formula & symmetry & case & functional & remark & result & experiment \\
\hline
Pr2Nb2O7Cl2 & C2/m & - & r²SCAN & 4f levels left out & E above hull 0.0 meV per atom; mass per unit volume 5.57 g/cm³ & - \\
ScSeS & P$\bar{1}$, no. 2 & - & r²SCAN & - & bulk modulus B$_{0}$ 57 GPa & - \\
sodium bismuth oxide (Na$_{3}$BiO$_{4}$) & P2/c, no. 13 & electrons as charge carriers & HSE06+SOC & - & maximum power factor divided by relaxation time at 300 K 2.6 ×10¹⁰ W/(m K² s); maximum power factor divided by relaxation time at 600 K 7.2 ×10¹⁰ W/(m K² s); maximum power factor divided by relaxation time at 900 K 13 ×10¹⁰ W/(m K² s) & - \\
CsNiCl3-type cesium cadmium tribromide & - & - & the static χ⁽²⁾, static, by perturbation theory & - & zero-frequency NLO coefficient d for co-polarized fields, maximized over direction 0.00 pm/V; static powder SHG coefficient 0.00 pm/V & - \\
magnesium indium selenide & I$\bar{4}$2m, no. 121 & - & r²SCAN & - & calculated smallest valence-to-conduction band gap at the same k-point 1.545 eV & - \\
Fm$\bar{3}$m Fe$_{3}$Si (100) grown on P4/mmm FePt (001) & - & - & r²SCAN+rVV10 & - & work per unit area to separate the interface into two free surfaces 5.77 J m⁻²; minimum interfacial distance 2.45 Å; contact potential difference -0.0562 eV & - \\
InBi & P63mc & (0001) surface, ending in In over Bi & r²SCAN+rVV10 & - & electron work function 4.41 eV & - \\
mercury cadmium sulfide (HgCd$_{2}$S$_{3}$) & Cmc2$_{1}$, no. 36 & Li incorporated on the Hg sublattice & HSE06 & - & transition level (+/−) above E$_{v}$ 0.24 eV; transition level (+/−) below E$_{c}$ 1.38 eV & - \\
CmCl$_{3}$ & P6$_{3}$/m, no. 176 & - & r²SCAN shifted to the HSE06 gap & - & long-wavelength index of refraction 1.90; high-frequency dielectric constant 3.63; refractive index at a wavelength of 589 nm 1.94; birefringence in the long-wavelength limit 0.045; double refraction for 589 nm light 0.048; Abbe value 43 & - \\
Ba2Ag2CuZnF14 & C2/c & - & r²SCAN & - & nearest-neighbour Cu–F distance 1.89 Å; nearest-neighbour Zn–F distance 1.98 Å; nearest-neighbour Ag–F distance 2.06 Å; nearest-neighbour Ba–F distance 2.65 Å & - \\
BS2 & P21/c & interstitial H & r²SCAN+rVV10 with HSE06 band edges & - & donor level (+/0) above E$_{v}$ 1.26 eV; donor level (+/0) below E$_{c}$ 2.01 eV; acceptor level (0/−) above E$_{v}$ 1.31 eV; acceptor level (0/−) below E$_{c}$ 1.96 eV & - \\
barium copper silicide (BaCuSi) & P$\bar{6}$m2, no. 187 & (11$\bar{2}$0) surface plane, 10.3 Å slab & HSE06 & - & electron work function 2.83 eV & - \\
Ca-Cr-Al compound Ca$_{2}$CrAl$_{3}$ & P6$_{3}$/mmc, no. 194 & - & r²SCAN & - & mean net atomic charge of Ca from Bader analysis 1.29 e; mean net atomic charge of Cr from Bader analysis -0.37 e; mean net atomic charge of Al from Bader analysis -0.73 e & - \\
NaAu(CN$_{3}$S$_{2}$)$_{2}$·3H$_{2}$O (010) & P$\bar{1}$, no. 2 & H-terminated, with H and O beneath, from the bulk band edges & HSE06 & - & valence band maximum below the vacuum level 5.87 eV & - \\
Ca3Cu2O4F2 & I4/mmm & - & r²SCAN+U & - & O quadrupolar coupling magnitude 5.98 MHz; maximum oxygen nuclear quadrupole resonance (NQR) frequency 1.75 MHz; V$_{zz}$ at the F nucleus -0.46 ×10²¹ V/m²; F quadrupolar asymmetry parameter η$_{Q}$ 0.00 & - \\
zinc gallium tin antimonide (ZnGaSnSb$_{3}$) & Imm2, no. 44 & - & r²SCAN+rVV10 & - & bulk modulus B$_{0}$ 51 GPa & - \\
Ca2Ag3AsO6 & C2/m & electrons & HSE06+SOC & - & thermoelectric power at 900 K and a carrier density of 1e+18 cm⁻³ -557 μV K⁻¹; thermoelectric power at 900 K and a carrier density of 1e+19 cm⁻³ -360 μV K⁻¹; thermoelectric power at 900 K and a carrier density of 1e+20 cm⁻³ -176 μV K⁻¹ & - \\
Tl3CeY2Te6 & C2/m & - & r²SCAN+rVV10 & - & effective mass of electrons along the crystallographic a axis 7.6 m_0; electron effective mass along b 8.0 m_0 & - \\
Sc-Al compound Sc$_{2}$Al & P6$_{3}$/mmc, no. 194 & - & vdW-DF3-opt2 & - & total magnetic moment per atom 0.00 Bohr magnetons per atom & - \\
P6$_{3}$/mmc InGaO$_{3}$ (0001) grown on I$\bar{4}$2d CuInSe$_{2}$ (101) & - & - & r²SCAN+rVV10 & - & work per unit area to separate the interface into two free surfaces 0.658 J m⁻²; minimum interfacial distance 2.09 Å; interface dipole -0.243 eV & - \\
cobalt palladium rhodium oxide (CoPdRh$_{2}$O$_{6}$) & Cmmm, no. 65 & - & r²SCAN+U & - & plasma frequency 1.68 eV; rms Fermi velocity ⟨v_F²⟩^(1/2) 1.53 ×10⁵ m/s; interconnect figure of merit ρλ 30.9 ×10⁻¹⁶ Ω m²; smallest principal plasma frequency 1.23 eV; maximum plasma energy ħω_p 2.29 eV; resistivity–mean free path product along the best axis 20.4 ×10⁻¹⁶ Ω m² & - \\
Cd-Ir-Sn compound CdIr$_{2}$Sn$_{2}$ & P$\bar{3}$m1, no. 164 & ε$_{biax}$ = +3% in the (0001) plane, all other strains zero & CHGNet 0.3.0 (machine-learned potential) & without LO-TO splitting & ω$_{max}$(Γ) 95 cm⁻¹ & - \\
C$_{3}$H$_{6}$O & P2$_{1}$/c, no. 14 & - & r²SCAN+rVV10 & - & atomic volume 8.1 Å3/atom & volume 8.99 Å³/atom (240 K, diffraction) \\
Ag4BrF3 & Cmmm & - & r²SCAN & - & reflectance at 450 nm 19 %; reflectance at 550 nm 19 %; reflectance at 633 nm 17 %; reflectance at 650 nm 17 % & - \\
cesium rubidium aluminum arsenide (Cs$_{2}$RbAlAs$_{2}$) & Ibam, no. 72 & - & r²SCAN+rVV10 shifted to the HSE06 gap & - & index of refraction for a-polarized light (589 nm) 3.19; n$_{b}$(589 nm) 2.88; n$_{c}$(589 nm) 2.95 & - \\
Ba-Sn compound Ba$_{2}$Sn & Fm$\bar{3}$m, no. 225 & - & r²SCAN+rVV10 & - & modulus of elasticity in shear 11 GPa; elastic modulus 27 GPa & - \\
4H-SiC & P63mc & interstitial O & r²SCAN & - & donor level (+/0) above E$_{v}$ 0.06 eV; transition level (0/2−) above E$_{v}$ 2.01 eV & - \\
MgGa2Te4 & I-42m & at 600 K & r²SCAN+rVV10 & - & phonon frequency below which 50% of the heat is carried for a grain size of 100 nm 43 cm⁻¹; phonon frequency below which 90% of the heat is carried for a grain size of 100 nm 80 cm⁻¹ & - \\
KNaTeF$_{6}$ & P312, no. 149 & - & r²SCAN & - & E above hull 97 meV per atom; crystal binding energy relative to isolated atoms 3.61 eV per atom; mass per unit volume 3.09 g/cm³; heat of formation with spin-orbit effects included -2.552 eV per atom & - \\
MgSi$_{2}$O$_{5}$ (001) & Cmcm, no. 63 & 4.8 Å slab & HSE06 & - & calculated VBM–CBM gap 4.68 eV & - \\
Tm4B3C4 & P-1 & - & r²SCAN, from the optical spectrum & - & Drude plasma energy ħω_p 3.40 eV & - \\
Rb2Na2BaSb2 & R-3m & - & r²SCAN+rVV10 & - & Sb 5p orbital occupancy per atom 4.8; Sb 5p-band center vs. VBM (occupied states) -0.81 eV & - \\